Calculated properties

tetragonal Sn(O$_{2}$)$_{2}$ in I4$_{1}$/amd, tetragonal by r2SCAN+rVV10 -> magnetic moment 0.00 μB per atom
tetragonal InSbTe$_{2}$ in P4/mmm, tetragonal by r2SCAN+rVV10 (remark: metallic, and in good metals electrons carry most of the heat) -> B/G 2.47, longitudinal sound velocity 3.47 km s⁻¹, v$_{t}$ 1.78 km s⁻¹, v$_{m}$ 1.99 km s⁻¹, Debye temperature (Θ$_{D}$) 190 K, minimum lattice contribution to the thermal conductivity 0.40 W m-1 K-1
BaAgIn6 in P4/mmm by DFT-PBEsol -> second-order elastic constant C$_{44}$ 22.89 GPa, Poisson's ratio (Voigt–Reuss–Hill average) 0.309, speed of sound (longitudinal, polycrystalline) 3.192 km s⁻¹, aggregate shear-wave velocity V$_{S}$ 1.678 km s⁻¹, Debye temperature (elastic) 186.4 K
ZrAl3-type Pd3In in I4/mmm, -1% uniaxial strain along [001] by r2SCAN+SOC -> mean atomic volume 16.0 Å³/atom
Pd3P2S8 in P-3m1, S vacancy, site 2d at 1/3 2/3 0.6, in the growth that favours it most by r2SCAN+rVV10 with HSE06 band edges -> charge-state 0 formation energy (E$_{F}$ at the VB maximum) 0.87 eV, charge-state -1 formation energy (E$_{F}$ at the VB maximum) 3.70 eV
monoclinic Ca$_{3}$PdAu in P2$_{1}$/c, monoclinic by DFT-r2SCAN -> average net Bader charge per Ca atom 1.31 e, average net Bader charge per Pd atom -1.95 e, average net Bader charge per Au atom -1.97 e
monoclinic LaAgMgTe$_{3}$ in P2$_{1}$/m, monoclinic by r2SCAN+rVV10 and r2SCAN -> electron–LO-phonon coupling constant α$_{e}$ 0.929, electron polaron binding energy 20 meV, electron polaron effective mass 0.49 m₀, Frohlich coupling strength for holes 1.02, binding energy of the hole polaron 22 meV, polaron effective mass m$_{p}$* (holes) 0.58 m₀
Zr3Ru3Ge2B in P-62m by DFT-r2SCAN -> electric field gradient V$_{zz}$ at Zr 1.88 ×10²¹ V/m², zirconium electric field gradient (EFG) asymmetry parameter 0.35, Zr quadrupolar coupling magnitude 7.99 MHz, frequency of the uppermost Zr NQR line 2.34 MHz, electric field gradient V$_{zz}$ at Ru 5.24 ×10²¹ V/m², ruthenium electric field gradient (EFG) asymmetry parameter 0.67
Sm2Ni3Si5 in Ibam by DFT-r2SCAN -> interband ε$_{2}$ averaged over 800–2500 nm 37
C6H13ClN2 in Cmc21, at 1 GPa by r2SCAN+D3(BJ) -> relative change in volume ΔV/V$_{0}$ -6.267 %
CaScO(BO3) in Pnma by r2SCAN, at 300 K with vibrations -> V(300 K) from r2SCAN with phonon contributions 11.69 Å³/atom [measured: volume = 11.65 Å³/atom (296 K, diffraction)]
orthorhombic Pt$_{5}$Cu$_{7}$ in Cmmm, orthorhombic by HSE12s -> mean atomic volume 13.5 Å³/atom
monoclinic Sr$_{2}$Ir$_{3}$O$_{8}$ in C2/m, monoclinic by DFT-r2SCAN -> B/G 3.17, longitudinal sound velocity 4.79 km s⁻¹, v$_{t}$ 2.26 km s⁻¹, v$_{m}$ 2.54 km s⁻¹, Debye temperature (Θ$_{D}$) 314 K, minimum lattice contribution to the thermal conductivity 0.89 W m-1 K-1
trigonal ordered Sn$_{0.5}$Ge$_{0.5}$ in P$\bar{3}$m1, trigonal by HSEsol -> calculated energy band gap 0.00 eV
trigonal Sn$_{4}$Ge$_{7}$Si in P3m1, trigonal by DFT-r2SCAN -> DOS near E$_{F}$ (about ±0.4 eV) 0.136 states/eV per atom
monoclinic MgMnScO$_{4}$ in C2/c, monoclinic by r2SCAN+U -> E$_{f}$ -2.98 eV/atom